According to rSCAN, Hf2Ga (space group I4/mcm) has a density of states within about 0.2 eV of the Fermi energy of 0.826 states/eV per atom.
According to DFT (PBE), the Co-Ni-Sn compound CoNiSn₂ (space group P-3m1, No. 164) has a density of states within about 0.2 eV of the Fermi energy of 0.605 states/eV per atom, a Fermi-surface average of vF of 5.657 10⁵ m/s, a modulus of rigidity (Hill average) of 49.64 GPa, an E_VRH of 129.7 GPa, an elastic stiffness coefficient c11 of 155.6 GPa and an elastic stiffness coefficient c12 of 93.30 GPa.
According to DFT (PBE), CaKPS₄ (space group P2₁, No. 4) has a ΔEf of -1.15 eV per atom.
According to r²SCAN, under hydrostatic pressure, caesium hexafluorozirconate (Cs₂ZrF₆) (space group Fm-3m, No. 225) has a bulk modulus under hydrostatic pressure of 15 GPa.
According to DFT (r2SCAN), copper tungsten nitride (CuW₂N₃) (space group P6₃/mmc, No. 194) has a ΔEf of -0.41 eV per atom.
According to r²SCAN+rVV10, P₄O₆S₄ (space group I-4c2, No. 120) has an average volume per atom of 19.0 Å³ per atom. When it is measured, the volume is 20.20 Å³/atom (diffraction).
At the DFT (LDA) level, vanadium iron antimonide (VFeSb) (space group F-43m, No. 216) (constrained to the NbFeSb lattice) shows a largest local magnetic moment (spin contribution) of 0.000 μB.
According to GW (G0W0 from PBE), rock salt caesium bromide has a computed minimum direct energy gap of 6.977 eV. Experimentally, CsBr (Pm-3m) has a band gap of 7.3 eV.